| Formula | Symmetry | Case | Functional | Result | measured |
|---|---|---|---|---|---|
| B2Co2Th | I4/mmm | - | r²SCAN, harmonic, at constant volume | CV(298 K) from r2SCAN harmonic phonons 98.5 J/(mol K) | - |
| CsKNaSb | F-43m | element: Na | PBEsol, harmonic, at constant volume | constant-volume heat capacity at 298 K (PBEsol, harmonic approximation) 98.0 J/(mol K) | - |
| 3R-AgNiO2 | R-3m | double counting: following, kelvin: 600 | PBEsol+DMFT at 600 K | DMFT magnetic-ion character of the band-edge states (lesser of the two edge values, 0 if there is no gap or a broad band defines it) 0.0 %; electronic heat capacity coefficient by DMFT 32.0 mJ/(mol K²) | - |
| rock-salt SSc | Fm-3m | - | GGA-PBEsol | mean linear expansion coefficient α at 300 K 12.16 10⁻⁶/K; Grüneisen coefficient at a temperature of 300 K 1.829; Cp at 300 K 46.30 J/(mol K); third-law entropy at 298.15 K 52.90 J/(mol K) | - |
| HfTi3N4 | Pm-3m | - | PET-OMAD-S (machine-learned potential) | mean linear expansion coefficient α at 300 K 8.625 10⁻⁶/K; Grüneisen coefficient at a temperature of 300 K 2.023; Cp at 300 K 153.12 J/(mol K); third-law entropy at 298.15 K 139.76 J/(mol K) | - |
| AgBiSe2 | P-3m1 | - | a learned potential, harmonic, on a structure that the potential relaxed and DFT didn't | first phononic band gap edge ratio from a machine-learned interatomic potential (upper/lower, 1 when there is no gap) 1; EZP (ML potential) 17.0 meV per atom; vibrational entropy at 298 K by a learned potential 193.6 J/(mol K) | standard entropy 205 J/(mol K) (298 K, EMF) |
| CeCr2B6 | Immm | - | PBEsol, harmonic, at constant volume | constant-volume heat capacity at 298 K (PBEsol, harmonic approximation) 140.4 J/(mol K) | - |
| O3-CoNaO2 | R-3m | - | PET-OMAD-S (machine-learned potential) | mean linear expansion coefficient α at 300 K 7.919 10⁻⁶/K; Grüneisen coefficient at a temperature of 300 K 1.056; Cp at 300 K 75.76 J/(mol K); third-law entropy at 298.15 K 62.00 J/(mol K) | linear thermal expansion coefficient 9.8 10⁻⁶/K (O3-type layered, powder, in the basal plane, 300 K, temperature-dependent synchrotron XRD) |
| AsPa7 | Fm-3m | - | PET-OMat, quasi-harmonic to first order, at constant pressure, on a structure that the potential relaxed and DFT didn't | molar heat capacity Cp at 300 K using a machine-learning force field 196.0 J/(mol K) | - |
| lime (CaO) | - | - | PET-OMAD-S (machine-learned potential) | mean linear expansion coefficient α at 300 K 12.00 10⁻⁶/K; Grüneisen coefficient at a temperature of 300 K 1.524; Cp at 300 K 43.10 J/(mol K); third-law entropy at 298.15 K 41.24 J/(mol K) | linear thermal expansion coefficient 13.5 10⁻⁶/K (273 to 973 K), Grüneisen parameter 1.19 (lime, 298 K), heat capacity 42.8 J/(mol K) (lime, 298 K), standard entropy 39.75 J/(mol K) |
| Ba2Cl2Se | P-3m1 | - | PET-MAD, harmonic (on a structure that the potential relaxed and DFT didn't) | first phononic band gap edge ratio from a machine-learned interatomic potential (upper/lower, 1 when there is no gap) 1; EZP (ML potential) 20.7 meV per atom; vibrational entropy at 298 K by a learned potential 217.0 J/(mol K); lattice specific heat Cv at 298 K (harmonic phonons, ML potential) 121.5 J/(mol K) | - |
| PbFI | P4/nmm | - | GGA-PBEsol | lowest q = 0 optical phonon frequency ν_opt (minus sign if imaginary) 40.45 cm⁻¹; mean linear expansion coefficient α at 300 K 25.82 10⁻⁶/K; Grüneisen coefficient at a temperature of 300 K 0.706; Cp at 300 K 73.74 J/(mol K); third-law entropy at 298.15 K 138.57 J/(mol K) | - |
| SiS2 | P3221 | - | PET-OMAD-S (machine-learned potential) | third-law entropy at 298.15 K 76.59 J/(mol K) | SiS2 (Ibam): standard entropy 80 J/(mol K) |
| Cl2I2LaO12Y3 | P2_12_12 | element: I | a learned potential, harmonic, at constant volume, on a structure that the potential relaxed and DFT didn't | lattice specific heat Cv at 298 K (harmonic phonons, ML potential) 380 J/(mol K) | - |
| ThGeO4 | I41/amd | - | r²SCAN, quasi-harmonic to first order, at constant pressure | constant-pressure heat capacity Cp at 300 K computed with the r2SCAN functional 114.6 J/(mol K) | - |
| delafossite YCuO2 | R-3m | - | GGA-PBEsol | lowest q = 0 optical phonon frequency ν_opt (minus sign if imaginary) 121.3 cm⁻¹; CTE perpendicular to c at 300 K 2.526 10⁻⁶/K; Grüneisen coefficient at a temperature of 300 K 0.280; Cp at 300 K 81.32 J/(mol K); third-law entropy at 298.15 K 98.72 J/(mol K) | - |
| Cu3Ni | P-6m2 | - | PET-OMAD-S (machine-learned potential) | third-law entropy at 298.15 K 121.84 J/(mol K) | - |
| ThOsBr | P-3m1 | - | PBEsol, harmonic | ratio of upper to lower edge frequency of the lowest phonon band gap (PBEsol, 1 if no gap) 1; E_ZPE from PBEsol phonons 16.7 meV per atom; PBEsol vibrational entropy S_vib at 298 K 145.8 J/(mol K) | - |
| GeLaPt | P-6m2 | - | r²SCAN, harmonic | ω_upper/ω_lower of the lowest phonon gap (r2SCAN, 1 if none) 1.56; ZPVE (r²SCAN) 19.9 meV per atom; S_vib(298 K, r2SCAN) 134.4 J/(mol K); CV(298 K) from r2SCAN harmonic phonons 72.9 J/(mol K) | - |
| Ca3CuMg3Tl2 | P-62m | - | PBEsol, quasi-harmonic to first order, at constant pressure, with the electrons' part, if any | isobaric heat capacity Cp at 300 K (PBEsol) 225.9 J/(mol K) | - |
| zinc-blende GeSn | - | - | GGA-PBEsol | mean linear expansion coefficient α at 300 K 5.979 10⁻⁶/K; Grüneisen coefficient at a temperature of 300 K 0.689; Cp at 300 K 47.66 J/(mol K); third-law entropy at 298.15 K 76.76 J/(mol K) | - |
| F6K2Sn | P31c | - | r²SCAN, harmonic, at constant volume | CV(298 K) from r2SCAN harmonic phonons 195.3 J/(mol K) | - |
| C2MgSTi4 | P-6m2 | temperature: 300 | self-consistent phonons (a learned potential corrected by PBEsol, on DFT's structure as the potential relaxed it when warm) | phonon entropy Sph (300 K, SCPH, PBEsol-corrected machine-learning force field) 144.8 J/(mol K); T_min for dynamical stability (SCPH, PBEsol-corrected MLIP) 0.0 K | - |
| B2 AgMg | - | - | PBEsol, harmonic | ratio of upper to lower edge frequency of the lowest phonon band gap (PBEsol, 1 if no gap) 1.89; E_ZPE from PBEsol phonons 28.0 meV per atom; PBEsol vibrational entropy S_vib at 298 K 75.6 J/(mol K); constant-volume heat capacity at 298 K (PBEsol, harmonic approximation) 47.2 J/(mol K) | heat capacity 50.2 J/(mol K) (298 K) |
| Li2ZnO2 | P-3m1 | - | r²SCAN, harmonic, at constant volume | CV(298 K) from r2SCAN harmonic phonons 92.5 J/(mol K) | - |
| H3RhSc | Cmcm | - | r²SCAN, harmonic, at constant volume | CV(298 K) from r2SCAN harmonic phonons 63.5 J/(mol K) | - |
| AsCa2F13H4 | P4_322 | - | r²SCAN, harmonic | S_vib(298 K, r2SCAN) 408 J/(mol K); lowest cell-doubling phonon frequency (r2SCAN, negative if imaginary) 23 cm⁻¹; highest Γ-point phonon frequency without LO-TO splitting (r2SCAN) 3036 cm⁻¹; centre of gravity of the r²SCAN vibrational density of states 519 cm⁻¹; ZPVE (r²SCAN) 96.5 meV per atom; r2SCAN most negative phonon frequency (0 if no imaginary modes) 0 cm⁻¹ | - |
| 3C-Ag | - | - | PET-OMAD-S (machine-learned potential) | mean linear expansion coefficient α at 300 K 16.89 10⁻⁶/K; Grüneisen coefficient at a temperature of 300 K 2.350; Cp at 300 K 25.11 J/(mol K); third-law entropy at 298.15 K 40.64 J/(mol K) | linear thermal expansion coefficient 19 10⁻⁶/K (>99% pure), Grüneisen parameter 2.5 (298 K, thermal expansion), heat capacity 25.5 J/(mol K) (293 K), standard entropy 42.55 J/(mol K) (native silver, 298 K) |
| As4MgNa4Zn3 | I-42m | - | GGA-PBEsol | mean linear expansion coefficient α at 300 K 22.16 10⁻⁶/K; Grüneisen coefficient at a temperature of 300 K 1.395; Cp at 300 K 293.6 J/(mol K); third-law entropy at 298.15 K 435.2 J/(mol K) | - |
| Al2InN3 | P3m1 | - | GGA-PBEsol | lowest q = 0 optical phonon frequency ν_opt (minus sign if imaginary) 105.2 cm⁻¹; mean linear expansion coefficient α at 300 K 3.447 10⁻⁶/K; CTE perpendicular to c at 300 K 3.848 10⁻⁶/K; linear thermal expansion coefficient parallel to the c axis at 300 K 2.644 10⁻⁶/K; Grüneisen coefficient at a temperature of 300 K 0.762; Cp at 300 K 102.48 J/(mol K) | - |
| InNaTe | Cmcm | - | r²SCAN+rVV10, harmonic | S_vib(298 K, r2SCAN) 138.3 J/(mol K); lowest cell-doubling phonon frequency (r2SCAN, negative if imaginary) 18 cm⁻¹; highest Γ-point phonon frequency without LO-TO splitting (r2SCAN) 203 cm⁻¹; centre of gravity of the r²SCAN vibrational density of states 103 cm⁻¹; ZPVE (r²SCAN) 19.1 meV per atom; ω_upper/ω_lower of the lowest phonon gap (r2SCAN, 1 if none) 1 | - |
| CdTe2Zn | P-4m2 | - | PET-OMAD-S (machine-learned potential) | lowest q = 0 optical phonon frequency ν_opt (minus sign if imaginary) 33.72 cm⁻¹; mean linear expansion coefficient α at 300 K 6.648 10⁻⁶/K; Grüneisen coefficient at a temperature of 300 K 0.665; Cp at 300 K 97.24 J/(mol K); third-law entropy at 298.15 K 177.36 J/(mol K) | - |